Simulation summary

AlI2Br (space group C2/m, No. 12) by r2SCAN+rVV10, harmonic -> first phonon band gap edge ratio from r2SCAN (upper/lower, 1 when there is no gap) 1.25, phonon zero-point energy computed with the r2SCAN functional 25.8 meV atom⁻¹, DFT (r2SCAN) vibrational entropy at T = 298 K 189.6 J/(mol K), harmonic phonon specific heat Cph at 298 K using the r2SCAN functional 93.6 J/(mol K)
CuAu-ordered GaAs0.5P0.5 by PET-OMAD-S (machine-learned potential) -> lowest Γ-point phonon frequency excluding acoustic modes (imaginary reported as negative) 83.12 cm⁻¹, mean coefficient of linear thermal expansion at room temperature 4.666 ppm/K, CTE perpendicular to c at room temperature 7.976 ppm/K, CTE ∥ c at room temperature -1.952 ppm/K, mode-averaged Grüneisen parameter at room temperature 0.567, isobaric heat capacity Cp at room temperature 45.46 J/(mol K); vs measured: GaAs0.5P0.5 (alloy, F-43m): linear thermal expansion coefficient = 5.91 10⁻⁶/K (lattice constant measurements)
NaAcPo2 (space group R-3m, No. 166), element: Na by r2SCAN, harmonic, at constant volume -> harmonic phonon specific heat Cph at 298 K using the r2SCAN functional 98.4 J/(mol K)
CsTlO2 (cesium thallium oxide) (space group R-3m, No. 166) by PBEsol, quasi-harmonic to first order, at constant pressure, with the electrons' part, if any -> PBEsol specific heat at constant pressure at room temperature 94.4 J/(mol K)
Al2BP3 (space group P3m1, No. 156) by PET-OMAD-S (machine-learned potential) -> lowest Γ-point phonon frequency excluding acoustic modes (imaginary reported as negative) 89.51 cm⁻¹, mean coefficient of linear thermal expansion at room temperature 3.089 ppm/K, CTE perpendicular to c at room temperature 3.342 ppm/K, CTE ∥ c at room temperature 2.585 ppm/K, mode-averaged Grüneisen parameter at room temperature 0.478, isobaric heat capacity Cp at room temperature 117.12 J/(mol K)
Co2ZrSi2 (cobalt zirconium silicide) (space group I4/mmm, No. 139) by DFT (PBEsol) -> lowest Γ-point phonon frequency excluding acoustic modes (imaginary reported as negative) 174.2 cm⁻¹, mean coefficient of linear thermal expansion at room temperature 7.390 ppm/K, mode-averaged Grüneisen parameter at room temperature 1.634, isobaric heat capacity Cp at room temperature 108.70 J/(mol K), absolute entropy at 298.15 K 113.60 J/(mol K)
SrAg2Ge2 (strontium silver germanide) (space group I4/mmm, No. 139) by PBEsol, harmonic -> vibrational contribution to the entropy at T = 298 K from DFT-PBEsol 207.0 J/(mol K), lowest phonon frequency at cell-doubling q-points (PBEsol, negative if imaginary) 51 cm⁻¹, PBEsol wavenumber of the highest mode at q = 0 with no LO-TO correction 227 cm⁻¹, PBEsol mean phonon frequency ⟨ω⟩ 120 cm⁻¹, PBEsol zero-point energy 22.3 meV atom⁻¹, PBEsol first phonon gap edge ratio (upper/lower, 1 if gapless) 1.14
Li4Ni4FeO9 (lithium nickel iron oxide) (space group C2/m, No. 12) by r2SCAN+U, harmonic, at constant volume -> r2SCAN+U harmonic constant-volume heat capacity at 298 K 347 J/(mol K)
PmAlSi (promethium aluminum silicide) (space group I4_1md, No. 109) by PBEsol, quasi-harmonic to first order, at constant pressure -> PBEsol specific heat at constant pressure at room temperature 67.8 J/(mol K)
B1 NaBr by PET-OMAD-S (machine-learned potential) -> mean coefficient of linear thermal expansion at room temperature 40.69 ppm/K, mode-averaged Grüneisen parameter at room temperature 1.658, isobaric heat capacity Cp at room temperature 51.56 J/(mol K), absolute entropy at 298.15 K 86.88 J/(mol K); vs measured: linear thermal expansion coefficient = 43 10⁻⁶/K (NaCl type), Grüneisen parameter = 1.56 (298.15 K, thermodynamic), heat capacity = 51.9 J/(mol K), standard entropy = 86.82 J/(mol K) (B1, 298 K)
Pr3InO (praseodymium indium oxide) (space group Pm-3m, No. 221) by PBEsol, quasi-harmonic to first order, at constant pressure, with the electrons' part, if any -> PBEsol specific heat at constant pressure at room temperature 120.5 J/(mol K)
Nd4Cu3Sb4As4 (space group P-42m, No. 111) by a learned potential, quasi-harmonic to first order, at constant pressure, on a structure that the potential relaxed and DFT didn't -> Cp at room temperature (MLIP) 369 J/(mol K)
ScPt2Al (space group P63/mmc) by PBEsol, quasi-harmonic to first order, at constant pressure, with the electrons' part, if any -> PBEsol specific heat at constant pressure at room temperature 96.4 J/(mol K)
CsCl-type ScRu by PET-OMAD-S (machine-learned potential) -> mean coefficient of linear thermal expansion at room temperature 8.967 ppm/K, mode-averaged Grüneisen parameter at room temperature 1.550, isobaric heat capacity Cp at room temperature 47.28 J/(mol K), absolute entropy at 298.15 K 62.30 J/(mol K)
Na2Be2AsP (space group P-6m2, No. 187) by r2SCAN, harmonic -> first phonon band gap edge ratio from r2SCAN (upper/lower, 1 when there is no gap) 1.31, phonon zero-point energy computed with the r2SCAN functional 53.1 meV atom⁻¹, DFT (r2SCAN) vibrational entropy at T = 298 K 147.6 J/(mol K)
rock-salt PbTe (space group Fm-3m) by DFT-LDA -> mean coefficient of linear thermal expansion at room temperature 16.62 ppm/K, mode-averaged Grüneisen parameter at room temperature 1.933, isobaric heat capacity Cp at room temperature 50.76 J/(mol K), absolute entropy at 298.15 K 106.74 J/(mol K); vs measured: linear thermal expansion coefficient = 19.8 10⁻⁶/K (298 K), Grüneisen parameter = 2.03 (rocksalt, temperature-independent value, diffraction), heat capacity = 50.2 J/(mol K) (rocksalt, 300 K), standard entropy = 27.6 cal/(mol K) (single crystal, 298 K)
rock-salt NbC (space group Fm-3m) by DFT-LDA -> mean coefficient of linear thermal expansion at room temperature 5.388 ppm/K, mode-averaged Grüneisen parameter at room temperature 1.913, isobaric heat capacity Cp at room temperature 37.22 J/(mol K), absolute entropy at 298.15 K 34.50 J/(mol K); vs measured: linear thermal expansion coefficient = 6.84 10⁻⁶/K (face-centred cubic), heat capacity = 8.92 cal/(mol K) (298 K), standard entropy = 35.4 J/(mol K) (298 K)
Si2N2O (space group Cmc2_1, No. 36) by PET-OMAD-S (machine-learned potential) -> lowest Γ-point phonon frequency excluding acoustic modes (imaginary reported as negative) 179.7 cm⁻¹, mean coefficient of linear thermal expansion at room temperature 1.472 ppm/K, mode-averaged Grüneisen parameter at room temperature 0.280, isobaric heat capacity Cp at room temperature 70.25 J/(mol K), absolute entropy at 298.15 K 54.80 J/(mol K); vs measured: linear thermal expansion coefficient = 4.3 10⁻⁶/K (ceramic, 298 to 1273 K), standard entropy = 44.26 J/(mol K) (sinoite, 298.15 K)
ordered In0.5Al0.5N (space group R-3m, No. 166) by DFT (PBEsol) -> lowest Γ-point phonon frequency excluding acoustic modes (imaginary reported as negative) 184.9 cm⁻¹, mean coefficient of linear thermal expansion at room temperature 9.311 ppm/K, CTE perpendicular to c at room temperature 9.629 ppm/K, CTE ∥ c at room temperature 8.677 ppm/K, mode-averaged Grüneisen parameter at room temperature 1.953, isobaric heat capacity Cp at room temperature 39.18 J/(mol K)
intermetallic Ni3OsAl4 (space group Im-3m, No. 229) by PET-OMAD-S (machine-learned potential) -> mean coefficient of linear thermal expansion at room temperature 10.61 ppm/K, mode-averaged Grüneisen parameter at room temperature 1.884, isobaric heat capacity Cp at room temperature 180.80 J/(mol K), absolute entropy at 298.15 K 204.96 J/(mol K)
ThO(CO3) (space group Amm2, No. 38) by PBEsol, harmonic -> PBEsol first phonon gap edge ratio (upper/lower, 1 if gapless) 1.09, PBEsol zero-point energy 93.6 meV atom⁻¹, vibrational contribution to the entropy at T = 298 K from DFT-PBEsol 111.6 J/(mol K), constant-volume heat capacity at 298 K (PBEsol, harmonic approximation) 99.6 J/(mol K)
BeWN2 (space group P63mc), element: Be by r2SCAN, harmonic, at constant volume -> harmonic phonon specific heat Cph at 298 K using the r2SCAN functional 62.8 J/(mol K)
Y2ScB4N (space group P6_3/mmc, No. 194) by r2SCAN, harmonic -> first phonon band gap edge ratio from r2SCAN (upper/lower, 1 when there is no gap) 1.08, phonon zero-point energy computed with the r2SCAN functional 75.1 meV atom⁻¹, DFT (r2SCAN) vibrational entropy at T = 298 K 120.0 J/(mol K)
PdPtHfS6 (palladium platinum hafnium sulfide) (space group P3m1, No. 156) by r2SCAN+rVV10, harmonic, at constant volume -> harmonic phonon specific heat Cph at 298 K using the r2SCAN functional 198.9 J/(mol K)